| crystal | symmetry | case | lab value | theory | atomic volume [Å³ per atom] |
|---|---|---|---|---|---|
| K2CdZnP2 | Ibam | - | - | r2SCAN+rVV10 | 23.6 |
| Co2AsO6 | P42/mnm | - | - | DFT-PBE | 9.1 |
| Pb3Sb2Te2S4 | R-3m | - | - | r2SCAN+rVV10 | 27.9 |
| zinc blende GaAs | - | -1.2% [110] uniaxial strain | unstrained GaAs (F-43m): volume = 22.59 Å³/atom (diffraction) | DFT (LDA) | 21.9 |
| rock salt NaF | Fm-3m | - | volume = 12.44 Å³/atom (303 K, diffraction) | DFT-PBEsol | 12.5 |
| Nb2Ni7Ga5 | P-3m1 | - | - | DFT (r2SCAN) | 12.8 |
| ZnSiAs2 | P-42c | - | - | hybrid DFT (HSE06) | 21.6 |
| Cs3PO3S | Pnma | - | - | DFT (r2SCAN) | 25.0 |
| Na4Pt4CdSn | C2 | - | - | DFT (r2SCAN) | 22.0 |
| delafossite CuLaO2 | - | - | volume = 18.10 Å³/atom (diffraction) | PET-OMAD-S (machine-learned potential) | 18.0 |
| WMoCSi | Pmm2 | - | - | vdW-DF2 | 13.9 |
| Cs2AgP7 | P1 | - | - | DFT (r2SCAN) | 37.5 |
| YMgPb | I4/mmm | - | - | DFT (r2SCAN) | 26.4 |
| Ca4PdCd3 | Im-3m | - | - | DFT-PBEsol | 25.2 |
| Na4CuAu | I422 | - | - | DFT (r2SCAN) | 24.1 |
| LiBa2LaPb2 | P-4m2 | - | - | DFT (r2SCAN) | 37.8 |